First-principles data

crystal & space group & case & theory & volume [Å³/atom] & experimental value \\
\hline
TiOBr$_{2}$ & C2/m & - & r2SCAN+rVV10 & 21.6 & - \\
HfSiC$_{2}$ & R3m & (0001) plane strained biaxially by +1.2% & MACE-MPA-0 (machine-learned potential) & 13.7 & - \\
ordered Cd$_{0.25}$Zn$_{0.75}$O & Cm & - & PET-OMAD-S (machine-learned potential) & 12.8 & - \\
SrTl & Fd-3m & without spin polarization & r²SCAN & 34.3 & SrTl (Pm-3m): volume = 32.58 Å³/atom (diffraction) \\
Ca$_{2}$ZnP$_{2}$ & I4/mmm & - & r²SCAN & 26.0 & - \\
Nb4TcSb & P3m1 & - & PBEsol & 17.3 & - \\
Na$_{2}$Ir(HF$_{2}$)F$_{4}$ & C2/m & - & r²SCAN & 12.2 & - \\
PbY$_{2}$O$_{4}$ & Fd-3m & - & r²SCAN & 16.8 & - \\